First-principles data

According to r2SCAN+U shifted to the HSE06 gap, potassium nickel trichloride in P63cm has a refractive index extrapolated to infinite wavelength of 1.73, an electronic dielectric constant of 3.01, a refractive index at a wavelength of 589 nm of 1.76, an optical birefringence (λ → ∞) of 0.039, a double refraction for 589 nm light of 0.043 and an Abbe coefficient of 35.

At the HSE06 level, magnesium aluminum oxide in P3m1 shows a computed direct gap Eg^dir of 6.49 eV and a computed Eg^SOC of 6.48 eV.

At the r2SCAN+rVV10 level, tungsten difluoride dioxide in Cc shows an E above hull of 0.0 meV per atom, a cohesive energy of 5.82 eV atom⁻¹, a density ρ of 6.80 g/cm^3 and a spin-orbit-corrected formation energy per atom of -2.631 eV atom⁻¹.

According to r²SCAN, Tm5Ir2 in C2/c has a single-crystal elastic constant C44 of 39.5 GPa, a single-crystal elastic constant C55 of 38.5 GPa, a single-crystal elastic constant C66 of 18.5 GPa, a single-crystal elastic constant C15 of 2.0 GPa, a single-crystal elastic constant C25 of -3.9 GPa and a single-crystal elastic constant C35 of 0.0 GPa.

According to r2SCAN+rVV10, NpGeI6 in C2/m has a cohesive energy of 2.99 eV atom⁻¹, a density ρ of 5.48 g/cm^3 and a spin-orbit-corrected formation energy per atom of -0.770 eV atom⁻¹.

According to r²SCAN, LaYPt8B2 in P6/mmm has a magnetic moment of 0.0 μB/atom.

At the r²SCAN level, Na3Y3IrO8 in R-3m shows a conduction-band effective mass of 9.70 mₑ.

At the r2SCAN+rVV10 level, Hf(BH4)4 in P-43m shows a B/G ratio of 1.59, a longitudinal acoustic velocity of 2.69 km/s, a transverse acoustic velocity of 1.58 km/s, a vm of 1.75 km/s, a Debye temperature of 250 K and a κL,min of 0.75 W m⁻¹ K⁻¹.

According to r2SCAN+rVV10, a neutral Te vacancy in Sn5Te7 in P-3m1 (site 2d at 1/3 2/3 0.65, Te-rich) has a defect formation energy of 1.1 eV.

At the r2SCAN with spin–orbit coupling level, CuHg2InS4 in Pmn21 (remark: The undoped crystal's own electrons and holes change the coefficient by 10 μV/K or more up to 10¹⁹ per cm³ at 300 K, up to 10²⁰ at 600 K and up to 10²⁰ at 900 K, and the second set's often at heavier doping and lower temperature too. Those values, of which some even have their sign reversed, hang on the gap, and on giving electrons and holes the same relaxation time. r2SCAN usually makes a gap too narrow. HSE06 gives these bands a gap of 0.73 eV) shows an undoped electrical conductivity over relaxation time at 300 K of 0.56 ×10¹⁸ per Ω m s, an undoped electrical conductivity over relaxation time at 600 K of 1.7 ×10¹⁸ per Ω m s and an undoped electrical conductivity over relaxation time at 900 K of 3.2 ×10¹⁸ per Ω m s.

At the isotropic Eliashberg theory in PBEsol level, Sc4ZrN4 in I4/m shows a superconducting critical temperature Tc from the isotropic Eliashberg equations of 0.0 K.

According to PBEsol with spin–orbit coupling, cubic tantalum monocarbide has an unscreened plasma frequency of 8.3 eV, a ⟨v_F²⟩^(1/2) of 0.96 ×10⁶ m/s, a DOS at EF summed over both spin channels of 0.31 per eV per atom, an EPC constant λ of 0.77, an electron–phonon transport coupling constant λtr of 1.02 and a phonon energy at 50% of the integrated transport EPC strength λtr of 16 meV. In the lab, TaC (Fm-3m) shows a plasma energy of 7.9 eV (fit to optical phase data) and an electron–phonon coupling constant of 0.65 (rock salt, powder, by McMillan's formula, specific heat and Tc with McMillan formula).